Calculated properties

According to r2SCAN+rVV10, cubic Br6 Cs2 Nb1 (Fm$\bar{3}$m, cubic) has an atomic volume of 33.9 Å^3/atom.
At the DFT (r2SCAN) level, Ti3IrN (Imma) shows an atomic volume of 13.6 Å^3/atom.
According to DFT (r2SCAN), Hf3Al3C (Fd-3m) has an atomic volume of 16.4 Å^3/atom.
According to r2SCAN+rVV10, monoclinic Be1 Cu2 Hg1 O5 (P2$_1$/c, monoclinic) has an atomic volume of 11.9 Å^3/atom.
At the optB88-vdW level, monoclinic I3 Te1 (Cm, monoclinic) shows an atomic volume of 44.4 Å^3/atom.
According to DFT (r2SCAN), CaCu5-type GdFe$_5$ (P6/mmm, hexagonal) has an atomic volume of 15.1 Å^3/atom. In experiments on it, the volume is 14.36 Å³/atom (diffraction).
According to r2SCAN+rVV10, PbCd2Cl6 (P-31m) has an atomic volume of 26.9 Å^3/atom.
At the DFT (r2SCAN) level, double perovskite Ca$_3$ReO$_6$ shows an atomic volume of 12.8 Å^3/atom.
According to DFT (PBEsol), In3GaP3As (Cm) has an atomic volume of 24.6 Å^3/atom.
According to DFT (r2SCAN), a random alloy of Ir0.75Pd0.25Ge (Pnma) has an atomic volume of 15.7 Å^3/atom.
At the EAM (force field) level, rhombohedral Co1 W1 (R$\bar{3}$m, rhombohedral) shows an atomic volume of 14.4 Å^3/atom.
At the SG4 level, tetragonal Pd3 Y2 Zn1 (P4/mmm, tetragonal) (+2% biaxial strain parallel to (001)) shows an atomic volume of 18.8 Å^3/atom.
According to SCAN, cubic Si (silicon) (Ia$\bar{3}$, cubic) (-2.4% biaxial strain parallel to (001)) has an atomic volume of 17.5 Å^3/atom. Experiment gives unstrained Si (Ia-3) a volume of 18.26 Å³/atom (diffraction).
At the r2SCAN+rVV10 level, a random substitutional alloy of Pb$_{0.25}$Ge$_{0.75}$Se (Pnma, orthorhombic) shows an atomic volume of 25.2 Å^3/atom.
At the r2SCAN+rVV10 level, orthorhombic GeTe (germanium telluride) (Cmc2$_1$, orthorhombic) shows an atomic volume of 26.7 Å^3/atom. Experimentally, GeTe (Fm-3m) has a volume of 26.81 Å³/atom (diffraction).
At the r2SCAN+U+rVV10 level, monoclinic Br6 Cu2 Mn1 Na1 (C2/c, monoclinic) shows an atomic volume of 25.6 Å^3/atom.
At the PET-OMAD-S (machine-learned potential) level, orthorhombic Ge4 La1 Ni2 Y1 (Amm2, orthorhombic) (-0.75% biaxial strain parallel to (001)) shows an atomic volume of 17.9 Å^3/atom.
According to r2SCAN+U, orthorhombic Co1 Ga2 O6 Ti1 (Pnnm, orthorhombic) has an atomic volume of 10.4 Å^3/atom.
At the r2SCAN+U level, TlUWO6 (Imma) shows an atomic volume of 17.4 Å^3/atom.
According to DFT (r2SCAN), tetragonal Be1 P2 Zn2 (P4$_2$/nmc, tetragonal) has an atomic volume of 16.5 Å^3/atom.
According to DFT (r2SCAN), orthorhombic Pd2 V1 (Immm, orthorhombic) ([001] axis strained uniaxially by -1.6%) has an atomic volume of 14.0 Å^3/atom. Experiment gives unstrained Pd2 V1 (Immm) a volume of 14.18 Å³/atom (diffraction).
At the DFT (r2SCAN) level, DyNiGa (Pnma) shows an atomic volume of 17.6 Å^3/atom.
At the PET-OMat-S (machine-learned potential) level, cubic Au1 In1 Zr1 (F$\bar{4}$3m, cubic) shows an atomic volume of 22.9 Å^3/atom.
According to DFT (r2SCAN), hexagonal B2 Ir3 Sm1 (P6/mmm, hexagonal) has an atomic volume of 13.6 Å^3/atom.